RbNaPuO3 (space group P21/m) | r²SCAN shifted to the HSE06 gap | index of refraction at 40° to the a-axis for a wavelength of 589 nm: 1.76 | index of refraction at 20° to the b-axis for a wavelength of 589 nm: 1.89 | principal index of refraction at λ = 589 nm with vibration direction 40° from c: 1.97
Ge2Sn2Y5 (space group Cmce, #64) | r²SCAN | unscreened Drude plasma energy: 2.46 eV | minimum principal-axis bare plasma energy ħω_p,min: 1.78 eV | energy of the lowest plasmon mode: 14.18 eV | solar absorptivity of the opaque material: 53 % | T_lum (film thickness 10 nm): 35 % | hyperbolic bandwidth: 0.00 eV
orthorhombic AuSn4(010) on ε-Cu15Si4(100) | r²SCAN+rVV10 | work of separation W_sep: 1.75 J/m² | smallest cross-interface atomic separation: 2.58 Å | ΔΦ (AuSn4 relative to Cu15Si4): -0.243 eV
CuO (space group P42/mmc, #131) | PBEsol+U | clamped-ion dielectric permittivity ε(∞): 8.52 | phonon contribution to the static permittivity: 2.15 | optical refractive index: 2.92 | Δn: 0.509 | below-gap reflectance: 0.240 | electronic polarizability: 3.71 Å³ per formula unit; vs experimental value: CuO (C2/c): electronic permittivity = 6.45 (polycrystal, ellipsometry); CuO (tenorite, C2/c): refractive index = 2.63 (at 589 nm, single value given for biaxial crystal), size of the birefringence = 0.54 (single crystal)
BaO6PbTi2 (space group P63mc, #186) | r²SCANh | calculated band gap Eg: 3.5 eV
LaIrGe (space group P213), (001) surface, 12.9 Å film | LDA | DOS within ~0.2 eV of EF: 0.559 states/eV per atom
CrHfNbO6 (space group P42nm) | r²SCAN+U | magnetic moment per atom: 0.0 μB/atom
Ba2InSn2 (space group C2/m, #12) | r²SCAN | dNN(In–Sn): 2.99 Å | first-neighbor distance r(Sn–Sn): 3.03 Å | dNN(Ba–Sn): 3.45 Å | dNN(Ba–In): 3.59 Å